First-principles data

r2SCAN meta-GGA predicts that Ca2 O12 Ti5 (P-1) has a cell volume per atom of 11.0 Å3/atom.

r2SCAN meta-GGA predicts that Ag3 Ba2 Pd1 (Fmmm) has an EFG Vzz (Pd) of 6.44 ×10²¹ V/m², a ηQ(Pd) of 0.12, an abs(CQ) for Pd of 103 MHz and a highest zero-field quadrupole resonance frequency of the Pd nuclei of 30.7 MHz.

r2SCAN meta-GGA gives Be3 Mn1 Ti4 (P4/mmm) a cell volume per atom of 12.8 Å3/atom.

SCAN predicts that Ti2CSi MAX phase (under biaxial strain of +1.5% in the (0001) plane) has an elastic strain energy of 6.059 meV per atom and a mean in-plane stress (negative in compression) of 4.786 GPa.

In the lab, Ga1 I4 K1 (P21/c) shows a volume of 43.47 Å³/atom (diffraction). r²SCAN+rVV10 gives Ga1 I4 K1 (P21/c) a cell volume per atom of 41.8 Å3/atom.

DFT (PBEsol) gives Na2SrOsO6 (Fm-3m) a calculated minimum direct band gap of 0.915 eV.

r²SCAN+rVV10 gives the L-Mg2NF(001)/hexagonal WSe2(0001) interface a work of separation of 0.450 J/m^2, a closest atomic contact across the interface of 2.83 Å and an interfacial dipole of -0.224 eV.

HSE06 hybrid DFT gives a N-on-Ga antisite in Ga7 N8 Sc1 (Cm) (crystallographic site 4b, atomic coordinates (0.34, 0.25, 0.17)) (remark: further charges may be stable) an E_ZPL (hole capture, initial charge 0) of 1.84 eV, a reorganization energy for hole capture by the q = 0 defect of 0.77 eV, an average phonon energy ⟨ħω⟩ for hole trapping at a defect of charge 0 of 47 meV, a crossing-point barrier for nonradiative multiphonon hole capture by the center in charge state 0 of 0.37 eV, an emission maximum assuming radiative hole capture by a center of charge 0 of 1.07 eV and an emission bandwidth at 300 K for hole capture by a center of charge 0 of 0.53 eV.

r2SCAN meta-GGA gives Ca2FeRhSn4 (Amm2) a bulk modulus K of 65 GPa.

r2SCAN meta-GGA predicts that C3 Cs3 I1 O9 Pb2 (C2/m) has a number of electrons in occupied 2p states per C atom of 1.4, a centroid of the occupied C 2p PDOS (E_VBM = 0) of -6.10 eV, a number of electrons in occupied 2p states per O atom of 4.8, a centroid of the occupied O 2p PDOS (E_VBM = 0) of -3.39 eV, a number of electrons in occupied 5p states per I atom of 5.6 and a centroid of the occupied I 5p PDOS (E_VBM = 0) of -0.46 eV.

PBEsol with spin–orbit coupling gives IrIn2 (Fddd) a superconducting gap parameter Δ of 0.33 meV, a relative spread of the superconducting gap of 36 %, a London magnetic penetration depth of 67 nm, a superconducting coherence length of 170 nm, a γ (with electron-phonon mass enhancement) of 6.7 mJ/(K² mol of formula units) and a spin-summed density of states at the Fermi energy of 0.57 per eV per atom.

HSE06 hybrid DFT gives Na2 S4 Sn1 Te1 (I-4) a calculated E_gap of 2.60 eV.

r²SCAN+rVV10 gives As4 Cs2 Si1 Zn3 (C222) a hole effective mass along c of 0.41 mₑ, a mh* along a of 0.45 mₑ and a mh* (∥ b) of 2.4 mₑ.

r2SCAN meta-GGA gives Sc2Cu3Si (P63/mmc) a R(450 nm) of 53 %, a R(550 nm) of 51 %, a R(633 nm) of 55 % and a R(650 nm) of 54 %.

r2SCAN meta-GGA predicts that Sr3Ni4Sb4 (I-43m) has an imaginary part of the interband dielectric function at 3 eV of 8.3 and an imaginary part of the interband dielectric function at 5 eV of 6.5.

When O3 U1 (γ) is measured, the formation enthalpy is -1223.8 kJ/mol, or -3.171 eV/atom (298.15 K). r2SCAN meta-GGA predicts that O3 U1 (I41/amd) has a formation energy per atom of -3.21 eV per atom.

r2SCAN meta-GGA gives VTiSiC3 (P3m1) a cell volume per atom of 11.6 Å3/atom.

perturbation theory (r²SCAN) predicts that Cd1 Mg1 Sb4 Zn2 (P21) (temperature: 900, bands: hse06, carriers: holes, doping: 19) has an ε_inf specified in the AMSET settings of 18.6.

r²SCAN+rVV10 gives the tetragonal Sr4As2O(110)/orthorhombic Rb2Se3(110) interface a work of separation of 0.66 J/m^2, a closest atomic contact across the interface of 2.47 Å and an interfacial dipole of -1.10 eV.

r2SCAN meta-GGA predicts that Hg3 Y1 (P63/mmc) has a 4d-projected local density of states at the Fermi level per eV per yttrium atom of 1.07 and a 5d-projected local density of states at the Fermi level per eV per mercury atom of 0.020.

r²SCAN+rVV10 predicts that C8H8Br2O (P21) has an energy above the convex hull of 166 meV per atom, an E_coh per atom of 4.68 eV per atom and a density of 2.19 g/cm3.

r²SCAN+rVV10 predicts that the orthorhombic PbO(100)/trirutile-type Bi2MgO6(101) interface has a work of separation of 0.478 J/m^2 and a closest atomic contact across the interface of 2.74 Å.

r2SCAN meta-GGA gives Ru6Al5Pb (Cmmm) a density of 9.324 g/cm3, a mean distance to the closest neighbouring atom of 2.584 Å, a cell parameter a of 4.294 Å, a lattice parameter b of 12.90 Å, a c of 6.098 Å and a mean bond length between the Pb site and its 8 nearest neighbours of 2.685 Å.

r²SCAN+rVV10 with HSE06 band edges predicts that the Hf self-interstitial in 1T-HfS2 (P-3m1) (optimal growth conditions for forming the defect) (remark: further charges may be stable) has a formation energy for EF in the middle of the band gap of -2.40 eV.

r2SCAN meta-GGA predicts that Ag1 Cu2 S4 Ti1 (I-42m) has an EFG Vzz (Ag) of 1.31 ×10²¹ V/m², a ηQ(Ag) of 0.00, an EFG Vzz (Cu) of 0.70 ×10²¹ V/m², a ηQ(Cu) of 0.00, an abs(CQ) for Cu of 3.71 MHz and a highest zero-field quadrupole resonance frequency of the Cu nuclei of 1.85 MHz.

r2SCAN meta-GGA predicts that As1 Nb1 Os1 (F-43m) has a bulk modulus K of 209 GPa.

TM gives the (0001) facet of Ge1 Sn1 (P63/mmc) (hydrogen-terminated film, 14.1 Å thick) a calculated E_gap of 0.00 eV.

r2SCAN meta-GGA predicts that a-Ta60Si20N20 (at.%) (remark: a learned potential made the glass; some cells are partly ordered; this method failed its lab check) has a thermal conductivity at 100 K of 1.44 W/(m K), a thermal conductivity at 150 K of 2.02 W/(m K), a thermal conductivity at 200 K of 2.59 W/(m K), a thermal conductivity at 250 K of 3.16 W/(m K), a thermal conductivity at 400 K of 4.90 W/(m K) and a thermal conductivity at 500 K of 6.09 W/(m K).

r²SCAN+rVV10 gives AgC3N2H6S (P-1) (remark: without LO-TO splitting) a highest phonon wavenumber at q = 0 (without LO–TO splitting) of 3492 cm^-1.

MACE-MPA-0 (machine-learned potential) gives ZrVNb2N4 (P3m1) a softest optical mode frequency at q = 0 (negative if unstable) of 111.8 cm^-1.

r2SCAN meta-GGA predicts that Al5 Ir1 La1 (P4/mmm) has a modulus of rigidity (G) of 70.8 GPa, a Young modulus of 171 GPa, a Poisson ratio (ν) of 0.20, a density of 5.71 g/cm3, a bulk modulus under hydrostatic loading of 96.2 GPa and a universal anisotropy of 0.10.

HSE06 hybrid DFT gives C13H14N2O3S (P-1) a calculated E_gap of 3.32 eV.